DFT results

r²SCAN shifted to the HSE06 gap predicts that orthorhombic RbAg2Pb2F7 in Immm, No. 71 has a RI (long-wavelength limit) of 1.77, an ε_∞ of 3.14, a n(589 nm) of 1.81, a double refraction at long wavelengths of 0.051, a birefringence (λ = 589 nm) of 0.060 and an Abbe value of 26.

DFT (r2SCAN) predicts that Ni in Fm-3m has an interband imaginary permittivity ε″ at 0.5 eV of 30, an interband imaginary permittivity ε″ at 0.75 eV of 26, an interband imaginary permittivity ε″ at 1 eV of 24, an interband imaginary permittivity ε″ at 1.25 eV of 34, an interband imaginary permittivity ε″ at 1.5 eV of 28 and an interband imaginary permittivity ε″ at 2 eV of 22.

DFT (r2SCAN) predicts that cubic ScZrRhIr in F-43m, No. 216 has a DOS(E_F) of 0.62 per eV per atom.

hybrid DFT (HSE06) predicts that rhombohedral Ba3Lu2In2O9 in R3, No. 146 has a theoretical band gap of 4.12 eV.

r²SCAN+U predicts that orthorhombic FrNiVF6 in Imma, No. 74 has a V_zz(V) of -8.47 ×10²¹ V/m², an EFG asymmetry parameter η at the V site of 0.12, a magnitude of the V quadrupole coupling constant of 10.7 MHz and a highest-frequency V NQR line of 2.28 MHz.

r²SCAN + spin-orbit coupling gives CsKRe2O8 in R-3m a magnitude of the valence-band spin splitting of 0.00 meV, a VB spin-splitting coefficient α of 0.00 eV Å, a spin splitting of the conduction band of 0.00 meV and a spin-splitting coefficient α_CB of 0.00 eV Å.

r²SCAN+rVV10 gives rhombohedral RbAtBr2 in R-3m, No. 166 an electron effective mass in the ab plane of 1.8 mₑ and a conduction-band effective mass along c of 0.38 mₑ.

DFT (r2SCAN) gives cubic CoGaSn in F-43m, No. 216 (remark: metallic, and in good metals electrons carry most of the heat) an electronic thermal conductivity κ_e at 300 K estimated using the Wiedemann-Franz law of 52 W/m-K, a B/G of 2.58, a compressional wave velocity of 4.76 km s⁻¹, a transverse wave speed c_T of 2.40 km s⁻¹, an average acoustic velocity of 2.69 km s⁻¹, a Debye temperature (Θ_D) of 313 K and a glass limit of κ_lat of 0.81 W/m-K.

r²SCAN+U+rVV10 predicts that Fe2PtI8 in C2/m has a theoretical band gap of 1.15 eV.

r²SCAN+U predicts that BiCrNbO6 in Cmm2 has an electron occupation of the 6s subshell per bismuth atom of 1.4, an occupied Bi 6s band centre relative to the VBM of -8.84 eV, an electron occupation of the 6p subshell per bismuth atom of 1.1, an occupied Bi 6p band centre relative to the VBM of -5.21 eV, an electron occupation of the 3d subshell per chromium atom of 4.0 and an occupied Cr 3d band centre relative to the VBM of -2.69 eV.

CCSD(T) embedded in RPA+ predicts that Li vacancy diffusion in LiI (rock-salt, singly negative) has a 1NN hop barrier (d = 4.26 Å) of 0.27 eV.

When FeAsS (P21/c) is measured, the density is 6.07 g/cm³ (arsenopyrite, natural mineral) and the bulk modulus is 123 GPa (powder, synchrotron X-ray diffraction in a diamond anvil cell to 28.2 GPa). DFT (r2SCAN) predicts that arsenopyrite FeAsS has a rigidity modulus of 130 GPa, a Young's modulus (Y) of 304 GPa, a Poisson's coefficient ν of 0.17, a ρ_calc of 6.34 g cm⁻³, a bulk modulus (K) of 152 GPa and an A^U of 0.23.

DFT (r2SCAN) gives monoclinic Ba3Ir4Zn2 in C2/m, No. 12 a Ba-5d N(E_F) per eV per Ba atom of 0.35, an Ir-5d N(E_F) per eV per Ir atom of 0.84 and a Zn-3d N(E_F) per eV per Zn atom of 0.015.

r²SCAN+rVV10 predicts that KAgBeCl4 in P21/m has a ΔE(VB1–VB2) of 0.00 eV.

DFT (r2SCAN) predicts that a (11-20)-oriented surface of trigonal Cr2Mn in P-3m1, No. 164 (9.8 Å film) has an avg. NN distance r_NN of 2.354 angstrom, a z_max − z_min of the slab's atomic positions of 7.787 angstrom and a separation of the closest pair of atoms of 2.333 angstrom.

HSE06 + spin-orbit coupling predicts that n-type carriers in tetragonal Sr4As2O in I4/mmm, No. 139 has a S at carrier concentration 1e+18 cm⁻³ and T = 600 K of -444 μV K⁻¹, a S at carrier concentration 1e+19 cm⁻³ and T = 600 K of -251 μV K⁻¹ and a S at carrier concentration 1e+20 cm⁻³ and T = 600 K of -95 μV K⁻¹.

r²SCAN+rVV10 and r²SCAN predicts that orthorhombic AgPSe2 in P212121, No. 19 (remark: signs depend on the cell's orientation) has a piezoelectric modulus e14 of -0.02 C/m2, a piezoelectric modulus e25 of -0.04 C/m2 and a piezoelectric modulus e36 of -0.04 C/m2.

In experiments on unstrained Mg2PN3 (Cmc21), the volume is 10.87 Å³/atom (diffraction). DFT (r2SCAN) predicts that orthorhombic Mg2PN3 in Cmc21, No. 36 (-1% biaxial strain in the (100) plane) has an atomic volume of 10.6 Å³ per atom.

hybrid DFT (HSE06) predicts that H in an interstitial position adjacent to a Ti-on-Hf substitution in ferroelectric orthorhombic HfO2 has a pair binding energy (positive = bound) for Fermi level in the middle of the gap of 0.20 eV and a pair binding energy (positive = bound) for neutral pair from neutral constituents of 2.30 eV.

DFT (PBEsol) predicts that a (110)-oriented surface of orthorhombic Bi2TiO5 in Cmc21, No. 36 has an E_surf of 0.77 J/m^2.

DFT (r2SCAN) predicts that orthorhombic RbZn2Sb2 in Pnma, No. 62 has a rigidity modulus of 17 GPa and a Young's modulus (Y) of 44 GPa.

hybrid DFT (HSE06) predicts that monoclinic CaPb2O2Cl2 in C2/m, No. 12 has a theoretical band gap of 3.46 eV.

EAM (force field) gives Ti4W5 in I4/mmm a Voigt–Reuss–Hill shear modulus of 86.23 GPa, a Young's modulus E in the Hill approximation of 224.6 GPa, a c11 of 243.9 GPa, a c12 of 166.3 GPa, a c13 of 142.9 GPa and a c33 of 318.0 GPa.

r²SCAN+rVV10 with HSE06 band edges predicts that a La-on-Ca substitution in tetragonal Ca4Bi2O in I4/mmm, No. 139 (site 4e at 0 0 0.16, in the growth that favours it most) has a formation energy with the Fermi level at midgap of -0.10 eV.